Computed values

crystal, symmetry, case, measured, method, result
ordered Si0.5Ge2.5N4, Pm, -, -, PBE, lattice parameter a 8.040 Å; b lattice parameter 3.081 Å; lattice parameter c 8.055 Å
KLi3TiSe4, R3m, -, -, r²SCAN+rVV10, ρ 2.94 g/cm3; cohesive energy 3.79 eV/atom
Sr3Pb2Ta4O15, P-3c1, -, -, HSE06, magnetic moment 0.00 μB/atom
Bi3Se4, R-3m, "two-dimensional structure, 2-layer", -, PBE+D3, cleavage energy 0.39 J/m²
TiMo2, I4/mmm, -, -, r2SCAN, average volume per atom 15.7 Å^3/atom
BaSbClF6, R3m, -, -, r2SCAN, formation energy -2.89 eV/atom
2H-tin(IV) sulfide, -, under biaxial strain of +0.8% in the (0001) plane, "unstrained SnS2 (2H polytype, hexagonal layered, P-3m1): band gap 2.48 eV (single crystal, 0 K, FTIR optical absorption)", PBE+D3, calculated Eg 1.05 eV
YAuSi, P6_3/mmc, -, -, PBE, magnetic moment 0.00 μB/atom
LiCu, Pm-3m, -, -, r²SCAN+rVV10, ρ 4.81 g/cm3; cohesive energy 2.76 eV/atom; N(EF) 0.296 per eV per atom
ZrBeB, Pmmm, -, -, r2SCAN, ρ 5.20 g/cm3; energy relative to competing phases 72 meV atom⁻¹; cohesive energy 5.80 eV/atom; N(EF) 0.43 per eV per atom
RbCu4S3, Cmcm, -, -, "r²SCAN+rVV10, from the Fermi surface", direction-averaged plasma frequency 2.16 eV
Li2AgSn, F-43m, -, -, PBE, calculated Eg 0.00 eV
Sr3Al2P4, C2/c, -, -, HSE06, "calculated smallest direct band-gap energy Eg,dir 1.97 eV"
(101) Th2Al surface, I4/mcm, film 6.7 angstroms in thickness, -, r2SCAN, density of electronic states g(E) within roughly 0.2 eV on either side of the Fermi level 1.308 states/eV per atom
Cu3Cd(OH)6Cl2, R-3m, -, -, r²SCAN+rVV10, formation energy -1.03 eV/atom
Zn5Zr2Se4Cl10, P2, -, -, HSE06+D3, magnetic moment 0.00 μB/atom
Cs4Ag5O10, P2/m, -, -, r2SCAN, maximum magnetic moment on an individual atom 0.09 μ_B; volume magnetization μ0M 0.03 T; absolute DOS spin polarization at EF 99 %; E(lowest non-FM order) − E(FM) 9 meV per magnetic atom
dolomite CaMgC2O6, R-3, -, "volume 10.67 Å³/atom (297 K, diffraction)", PET-OMat-S (machine-learned potential), average volume per atom 11.1 Å^3/atom
Hf2TaWN2, P4mm, -, -, PET-OMat-S (machine-learned potential), lowest Γ-point phonon frequency excluding acoustic modes (imaginary reported as negative) 68.99 1/cm
UNpSe5, P4_2mc, -, -, r²SCAN+rVV10, ρ 8.95 g/cm3; energy relative to competing phases -6 meV atom⁻¹; cohesive energy 4.89 eV/atom; N(EF) 0.35 per eV per atom
CaBe2Ge2-type YIr2Si2, -, compare: structure, "band gap 0 eV (a metal, no gap)", PBEsol, Eg (PBEsol) 0.00 eV
sulvanite copper niobium selenide, P-43m, -, -, PBEsol, lowest Γ-point phonon frequency excluding acoustic modes (imaginary reported as negative) 75.12 1/cm; isotropic average of the lattice thermal conductivity tensor at room temperature 6.242 W/mK; average lattice thermal conductivity of the isotopically pure crystal at room temperature 6.351 W/mK
Gd2Cr3Pt15, R-3m, -, -, r2SCAN, formation energy -0.56 eV/atom
ScAgSn, F-43m, -, "ScAgSn (P-62m): volume 20.94 Å³/atom (293 K, diffraction)", LDA, average volume per atom 21.2 Å^3/atom